First-principles data

r²SCAN gives K3O4Cl (Immm, No. 71) a net spin moment of 0.25 μB/atom.
GGA-PBEsol predicts that Ti2VNbO8 (C222, No. 21) (lattice fixed to that of NbWTi2O8) has a net spin moment of 0.15 μB/atom.
r²SCAN predicts that NiCoMnGe (F-43m, No. 216) has a net spin moment of 1.49 μB/atom. When NiCoMnGe (alloy, Fm-3m) is measured, the saturation moment per atom is 1.025 μB (5 K, magnetisation isotherm to 50 kOe).
r²SCAN predicts that ZnNi4Sc2Ge3 (P-4m2, No. 115) has a net spin moment of 0.00 μB/atom.